With PET-OMAD-S (machine-learned potential), we obtain for ordered Cd0.5Hg0.5Te in R3m a lowest ω_opt(Γ) (< 0 if imaginary) of 15.35 cm⁻¹.
Calculations on WTa2N3 in P-6 (constrained to the Ta2NbN3 lattice) with PBEsol yield a (ρλ)_c of 16.30 10⁻¹⁶ Ω m².
Calculations on a nanosheet of ordered Al0.5Ga0.5Se with PBE (remark: doubtful) yield an IP of 5.78 eV.
With r²SCAN, we obtain for Li4K2Te3 in P4/nmm a shear modulus G of 15 GPa and a Young's modulus of 37 GPa.
With PBEsol, we obtain for ordered Ga0.5Al0.5As0.5P0.5 in P-4m2 ((2+2) SL) a direction-averaged hole mass mh (harmonic mean) of 0.213 m₀.
With r²SCAN, we obtain for hcp hafnium metal a density of states within about 0.2 eV of the Fermi energy of 0.670 states/eV per atom, a direction-averaged Drude plasma frequency of 4.287 eV, a basal-plane Drude plasma energy ħω_p of 4.213 eV, an ωp ∥ c of 4.431 eV, a direction-averaged ρλ of 14.09 10⁻¹⁶ Ω m² and a ρλ perpendicular to the c-axis of 15.27 10⁻¹⁶ Ω m².
With r²SCAN, we obtain for PtNi2Mn3As3 in I-4m2 a heat of formation of -0.44 eV atom⁻¹.
With LDA, we obtain for bismuth sesquioxide in Iba2 (compare: structure) a DFT-LDA bandgap Eg of 1.96 eV. Measurements on Bi2O3 (α, monoclinic, P21/c) find a band gap of 2.8 eV.
Calculations on SnAg2 in R-3m with revPBE yield a density of states within about 0.2 eV of the Fermi energy of 0.312 states/eV per atom.
Calculations on PdAg2Au in P-6m2 with LDA (remark: doubtful) yield a density of states within about 0.2 eV of the Fermi energy of 0.344 states/eV per atom and an average Fermi velocity of 9.391 10⁵ m/s.
With r²SCAN, we obtain for Ag2CsF5 in C2/c a density of 4.97 g/cm³ and a cohesive energy of the solid of 3.12 eV atom⁻¹.
Calculations on ordered Ta0.25Nb0.75RuSb in P-43m with PBEsol yield a heat of formation of -0.40 eV atom⁻¹.
Calculations on manganese(II) carbodiimide in P63/mmc with r²SCAN yield a largest altermagnetic band splitting of 0.20 eV and an E(lowest non-altermagnetic order) − E(lowest altermagnetic order) of 2.9 meV per magnetic atom.
Calculations on SnAgAu2 in P-6m2 with MACE-MPA-0 (machine-learned potential) yield a lowest ω_opt(Γ) (< 0 if imaginary) of 63.93 cm⁻¹.
With r²SCAN, we obtain for Eu2SeF2 in I4/mmm (remark: the magnetic order is undecided) a magnetic moment per atom of 2.80 μB/atom.
Calculations on TlFe2O4 in Fd-3m with r2SCAN+U yield a largest atomic magnetic moment of 3.98 μ_B, a μ0M of 1.20 T, an abs((N_↑ − N_↓)/(N_↑ + N_↓)) at EF of 83 % and an energy advantage of parallel spin alignment over the best alternative arrangement of 13 meV per magnetic atom.
Calculations on GaBAsSb in P3m1 with PET-MAD-S 1.6 (machine-learned potential) (remark: doubtful: it relaxed to a cell whose proportions differ from the given one's by over 8%) yield a heat of formation of 0.23 eV atom⁻¹.
Calculations on Cd8Ag5Pd3 in Pmm2 with r²SCAN yield a width of the hyperbolic energy window of 0.00 eV, a chroma √(a*² + b*²) of 27, a perceptual lightness L* of 88, a colour coordinate a* of 3, a CIELAB b* of 27 and a smallest principal plasma frequency ħω_p of 7.46 eV.
With PBEsol, we obtain for BeSnS2 in P3m1 a density of 3.682 g/cm³, a mean nearest-neighbour distance of 2.267 Å, a lattice parameter a of 3.529 Å, a length of lattice vector c of 8.021 Å and a Sn-site bond length averaged over the 4 nearest neighbours of 2.812 Å.
Calculations on Cu2InAlS4 in P-3m1 with r2SCAN+D3(BJ) yield a direction-averaged hole mass mh (harmonic mean) of 0.746 m₀.
Calculations on rhodium(III) oxide hydroxide in R3m with r2SCAN+rVV10 yield a density of 6.15 g/cm³ and a cohesive energy of the solid of 4.47 eV atom⁻¹.
Calculations on AlKSi3O8 in P-1 with r2SCAN0 yield a calculated band gap of 7.99 eV.
Calculations on arsenopyrite-type FeAsSe (temperature: 300) with Boltzmann equation in PET-MAD, on a structure that the potential relaxed and DFT didn't yield a direction-averaged lattice thermal conductivity at 300 K from the phonon BTE with a machine-learning interatomic potential of 24.24 W m-1 K-1, a MLIP-BTE lattice thermal conductivity κL in the best-conducting direction at 300 K of 26.09 W m-1 K-1, a lowest directional lattice thermal conductivity at 300 K from the Boltzmann transport equation with a machine-learning interatomic potential of 20.74 W m-1 K-1, a lattice thermal conductivity anisotropy ratio κ_max/κ_min at 300 K (BTE, machine-learned potential) of 1.26, an orientation-averaged phonon thermal conductivity at 300 K excluding phonon-isotope scattering (BTE with MLIP force constants) of 26.54 W m-1 K-1 and an avg. phonon linewidth/frequency (300 K, BTE, ML potential) of 0.3 %.
Calculations on Al2RuCo in P4/mmm ((2+2) SL) with PBEsol yield a density of 7.228 g/cm³, a mean nearest-neighbour distance of 2.507 Å, a lattice parameter a of 2.908 Å, a length of lattice vector c of 11.62 Å, an average bond length from Ru to its 8 closest atoms of 2.550 Å and an average bond length from Co to its 8 closest atoms of 2.487 Å.
With r2SCAN+D4, we obtain for scandium oxide fluoride in Pmmn a V/N of 11.6 A^3/atom. In experiments on ScOF (P21/c), the volume is 11.46 Å³/atom (diffraction).
Calculations on Ta2Ba4O9 in P321 with r²SCAN yield a density of 6.98 g/cm³ and a cohesive energy of the solid of 6.52 eV atom⁻¹.
With PET-OMAD-S (machine-learned potential), we obtain for RuLi2Sb2 in Cmcm a V/N of 20.8 A^3/atom.
Calculations on AuYLa in Pnma with PBEsol yield a direction-averaged CLTE (PBEsol, full QHA, T = 300 K) of 14.3 ppm/K and a fraction of the positive thermal expansion canceled by negative-Grüneisen modes at 300 K (PBEsol) of 0.0 %.
Calculations on rock-salt KCl in Fm-3m with LDA yield a V/N of 28.2 A^3/atom. In experiments on KCl (Fm-3m), the volume is 31.15 Å³/atom (diffraction).
Calculations on KTaB2O6 in R-3 with HSE06 yield a V/N of 12.8 A^3/atom.
With rev-vdW-DF2, we obtain for a nanosheet of ordered Sn0.5Ge0.5Se0.5Te0.5 in Pm (2-layer) (remark: doubtful) a cleavage energy Ecl of 0.52 J/m^2.
Calculations on CsAlH4 in Pnma with r2SCAN+rVV10 yield a density of 2.40 g/cm³, an energy above the lowest-energy combination of other phases of -9 meV atom⁻¹ and a cohesive energy of the solid of 2.61 eV atom⁻¹.